Simulation summary

compound, symmetry, method, atomic volume [A^3/atom], observed
O3-ScNaO₂, -, r2SCAN meta-GGA, 11.6, volume = 11.77 Å³/atom (diffraction)
ZnIrRhFe, No. 216, r2SCAN meta-GGA, 13.3, -
Zn₂Y₅, No. 15, r2SCAN meta-GGA, 28.0, -
Ba2CaBi2, Cmc21, r²SCAN+rVV10, 43.4, -